Simulation summary

Ba1 Gd1 Sb1 (I4/mmm) | r2SCAN meta-GGA | cell volume per atom 36.7 A^3/atom
Bi2 Ca1 Mn1 (P4/nmm) | r2SCAN meta-GGA | cell volume per atom 28.3 A^3/atom [expt.: volume = 28.05 Å³/atom (diffraction)]
Li3 Mo1 N3 (Cc) | r²SCANh | cell volume per atom 11.6 A^3/atom
Cl1 I5 K2 Na4 (C2/m) | PET-OMat-S+D3(BJ) (machine-learned potential) | cell volume per atom 33.7 A^3/atom